formula	symmetry	system	theory	remark	result	experimental value
WMo₂Te₂Se₄	P3m1, #156	-	HSE06 + spin-orbit coupling	-	undoped Seebeck coefficient at 600 K -387 uV/K; undoped Seebeck coefficient at 900 K -241 uV/K	-
BaAg2GeSe4	I222	Cr on Ge's site	hybrid DFT (HSE06)	further charges may be stable	(-2/-1) level relative to the valence band maximum 0.64 eV; (-2/-1) level's depth below the conduction band minimum 0.28 eV	-
W₃ReS₈	P6̄m2, #187	ε_biax = +1.5% in the (0001) plane, all other strains zero	r2SCAN+D3(BJ)	-	⟨dNN⟩ 2.409 angstrom; shortest S nearest-neighbour distance 2.380 angstrom; distance from S to its farthest first-shell neighbor 2.419 angstrom	-
BaMgSn₃	I4̄m2, #119	-	DFT (r2SCAN)	-	average QTAIM atomic volume of Ba 31.0 Å³; average QTAIM atomic volume of Mg 9.0 Å³; average QTAIM atomic volume of Sn 39.1 Å³	-
Zr₅Si₂Te	I4/mcm, #140	-	DFT (r2SCAN)	-	real part of the dielectric function at 633 nm 3.2; imaginary relative permittivity (2nk) at 633 nm 18	-
Ca₆GeO₈	Fm3̄m, #225	ion: Cu, by: interstitial, directions: 1	HSE06 (on a learned potential's structures, which DFT didn't relax again where its forces were small, with any size correction from that potential's own relaxations, and in HSE06's lattice)	-	copper interstitial migration energy along the most favorable pathway (HSE06) 3.50 eV	-
SrRh₆As₄	P6̄m2, #187	-	DFT (r2SCAN)	-	room-temperature resistivity 55.0 μΩ·cm	-
L10 MnIr	P4/mmm, #123	double counting: fixed, bands: r2scan, kelvin: 600	r2SCAN+DMFT at 600 K with a fixed double counting	-	magnetic-ion PDOS normalized to the total DOS at the poorer DMFT gap edge (0 when the gap is absent or determined by a wide band) 0.00 %; DMFT lasting moment m averaged over the Mn sites 2.34 μB	-
CsCaBi	P4/nmm, #129	-	r2SCAN+rVV10	-	energy above the ground-state hull 0.0 meV per atom; atomisation energy per atom 2.77 eV atom⁻¹; density ρ 4.76 g cm⁻³; spin-orbit-corrected formation energy per atom -0.906 eV atom⁻¹	-
Ba₃Sb₂O	Pbam, #55	nitrogen atom occupying an oxygen lattice site (N(O)), in the growth environment that most promotes this defect	r2SCAN+rVV10 with HSE06 band edges	further charges may be stable	defect formation energy at mid-gap 2.18 eV	-
MgFeSn₄	I4/mcm, #140	-	DFT (r2SCAN)	-	Fe 3d partial density of states at the Fermi level per eV per Fe atom 0.48; Sn 5s partial density of states at the Fermi level per eV per Sn atom 0.044; Sn 5p partial density of states at the Fermi level per eV per Sn atom 0.19	-
Sr₃PbO₄	Amm2, #38	(100) plane strained biaxially by +3%	DFT (r2SCAN)	-	strain energy 14.64 meV per atom; average of the two in-plane principal stresses (tension taken as positive) 4.116 GPa	-
CsCl-type zirconium cobalt	-	-	LAK	-	enthalpy of formation -0.28 eV atom⁻¹	formation enthalpy = -71.6 kJ/mol, or -0.371 eV/atom (298 K, direct synthesis calorimetry)
CoRu (100)	Pmma, #51	outermost layer CoRu, subsurface CoRu	DFT (r2SCAN)	-	sphere-integrated magnetisation of the outermost cobalt atoms 1.87 μB; sphere-integrated magnetisation of the outermost ruthenium atoms 0.47 μB	-
Sc5Mg4Cu	P4/mmm	-	DFT (r2SCAN)	-	density ρ 2.91 g cm⁻³	-
MgZr₄	I4/m, #87	-	DFT (r2SCAN)	-	rigidity modulus 36.0 GPa; modulus of elasticity in tension 93.9 GPa; Poisson's ratio σ 0.30; density ρ 5.64 g cm⁻³; bulk modulus of elasticity 79.8 GPa; universal anisotropy 1.1	-
Bi₂WO₆ (bismuth tungsten oxide)	P4₂/mnm, #136	n-type carriers	r2SCAN + spin-orbit coupling	-	largest ratio of power factor to scattering time at 300 K 6.6 ×10¹⁰ W/(m K² s); largest ratio of power factor to scattering time at 600 K 17 ×10¹⁰ W/(m K² s); largest ratio of power factor to scattering time at 900 K 30 ×10¹⁰ W/(m K² s)	-
Ni₈Al₂Sb	C2/m, #12	-	DFT (r2SCAN)	-	hyperbolic bandwidth 0.00 eV; average interband ε₂ between 800 and 2500 nm 40	-
SrFeP2O7	P21/c	at 600 K	r2SCAN+U	-	lattice component of thermal conductivity (κl) 1.4 W/mK; phonon thermal conductivity of the isotopically pure crystal 1.4 W/mK; phonon thermal conductivity for a grain size of 100 nm 1.3 W/mK; lattice thermal diffusivity (D_lat) 0.50 mm²/s; constant-volume heat capacity 2.80 MJ/(m³ K); heat-capacity-weighted mean anharmonic linewidth relative to frequency (%) 4.5	-
Mo2SSeTe2	Cm	-	HSE06+D3	-	lattice parameter a 13.73 angstrom; b lattice parameter 3.341 angstrom; lattice constant c 5.739 angstrom; density ρ 7.051 g cm⁻³; ⟨dNN⟩ 2.505 angstrom; angle between the a and c axes of the conventional cell 93.23 °	-
B2 iron monoaluminide	-	(111) plane strained biaxially by -0.8%	DFT (PBEsol)	-	lattice parameter a 2.834 angstrom; density ρ 6.045 g cm⁻³; ⟨dNN⟩ 2.448 angstrom; shortest Al nearest-neighbour distance 2.448 angstrom; distance from Al to its farthest first-shell neighbor 2.473 angstrom; strain perpendicular to the (111) plane 0.372 %	unstrained FeAl (B2, Pm-3m): a = 2.9 Å (κ2 phase in aluminium bronze); unstrained FeAl (Pm-3m): density = 5.56 g/cm³
CuAgAu2	P4/mmm	-	DFT (r2SCAN)	-	volume per atom 16.0 Å3/atom	-
Sr₂Zn₄In₃Al	P4̄m2, #115	-	DFT (r2SCAN)	-	volume per atom 23.0 Å3/atom	-
TaNbPdPt	P4mm, #99	-	DFT (r2SCAN)	-	real part of the dielectric function at 633 nm 3.8; imaginary relative permittivity (2nk) at 633 nm 24	-